We ran DFT-r2SCAN on BeIn2F4 in Pnma and found that its density is 4.21 g/cm³ and its energy of cohesion is 4.28 eV per atom.
We ran DFT-HSE06 on MgZnCl4 in I-4 and found that its theoretical E_g (direct) is 6.01 eV.
We ran r²SCAN+rVV10 on H3MnNS in P21/m, #11 and found that its largest atomic magnetic moment is 3.88 Bohr magnetons, its μ_0M is 0.00 T and its energy of the lowest non-ferromagnetic order relative to the ferromagnetic state is -221 meV per magnetic atom.
When AgAsSr in P63/mmc, #194 is calculated with DFT-HSE06, the theoretical E_g (direct) is 0.34 eV and the density is 5.98 g/cm³.
We ran r²SCAN+U on Co2Mn3O8 in R3m, #160 and found that its average volume per atom is 10.8 Å³/atom. Experimentally, Co2Mn3O8 (Pmn21) has a volume of 10.16 Å³/atom (diffraction).
We ran DFT-HSE06 on AuFr3Sn4 in P-4m2, #115 and found that its theoretical E_g (direct) is 0.98 eV.
When antifluorite Mg2Sn in Fm-3m (+1% biaxial strain in the (001) plane) is calculated with DFT-PBEsol, the density of states N(E) averaged over approximately E_F ± 0.2 eV is 0.087 states/eV per atom, the strain energy is 1.282 meV/atom and the mean biaxial stress (tension positive) is 0.775 GPa.
When Rb2CuSbSe4 in P21/m is calculated with DFT-r2SCAN, the O2 uptake by weight in the first reaction step is 4.5 %.
When Al3GaP4 in P-43m, #215 is calculated with DFT (LDA), the average volume per atom is 20.1 Å³/atom.
When La4PdO7 in C2/m is calculated with DFT-HSE06, the theoretical E_gap is 2.19 eV.
We ran r²SCAN+U on F4Mn2OZn in Imm2, #44 and found that its density is 4.49 g/cm³ and its energy above the convex hull of competing phases is 47 meV/atom.
When diphosphorus trisulfide in I213, #199 (non-spin-polarized) is calculated with DFT-r2SCAN, the density is 1.37 g/cm³ and the energy of cohesion is 3.23 eV per atom.
We ran r²SCAN+rVV10 on AsBaPd in P-6m2, #187 and found that its net spin moment is 0.00 μB per atom.
When Au3HgHoPd3 in R-3m, #166 is calculated with vdW-DF3-opt2, the density is 15.13 g/cm³, the energy above the convex hull of competing phases is 61 meV/atom and the DOS at the Fermi level is 0.22 per eV per atom.
When Mn2PdRh in Fm-3m, #225 is calculated with DFT-r2SCAN (remark: the magnetic order is undecided), the net spin moment is 2.31 μB per atom.
When Gd3NCl6 in C2/m is calculated with r²SCAN+rVV10 (remark: the magnetic order is undecided), the largest atomic magnetic moment is 6.84 Bohr magnetons, the μ_0M is 0.31 T and the energy of the lowest non-ferromagnetic order relative to the ferromagnetic state is -2 meV per magnetic atom.
We ran r²SCAN, of the electrons alone on FeSeTe in Pmn21, #31 and found that its real part of the refractive index is 4.361 and its birefringence δ is 0.542.
When PbS2Ta in P63/mmc, #194 is calculated with r²SCAN+rVV10, the E_form is -1.02 eV per atom.
When MoNi in Pm-3m, #221 is calculated with SevenNet-0 (machine-learned potential) (remark: without LO-TO splitting), the maximum zone-center phonon frequency (no LO-TO splitting) is 159 cm⁻¹.
We ran DFT-PBEsol on NTaW in P3m1, #156 and found that its ⟨ρλ⟩ (orientational average) is 6.356 10⁻¹⁶ Ω m², its product of resistivity and electron mean free path in the ab plane is 6.936 10⁻¹⁶ Ω m², its c-axis resistivity scaling figure of merit (ρ_0λ) is 5.446 10⁻¹⁶ Ω m², its Poisson's ratio (Voigt–Reuss–Hill average) is 0.354, its longitudinal wave velocity of the polycrystalline aggregate is 5.220 km s⁻¹ and its speed of sound (shear waves, polycrystal) is 2.478 km s⁻¹.
We ran DFT-r2SCAN on AgBaCuGeSe4 in I-4, #82 and found that its density is 5.63 g/cm³, its energy above the convex hull of competing phases is 24 meV/atom and its energy of cohesion is 3.68 eV per atom.
When As6Ir7Sc4 in Im-3m, #229 is calculated with DFT-r2SCAN, the net spin moment is 0.00 μB per atom.
When chalcopyrite AgFeSe2 is calculated with DFT-r2SCAN, the largest atomic magnetic moment is 3.45 Bohr magnetons and the μ_0M is 0.00 T.
When Al3P2Sb in I-4m2 is calculated with HSE06@PBE, the theoretical smallest valence-to-conduction band gap at the same k-point is 1.862 eV.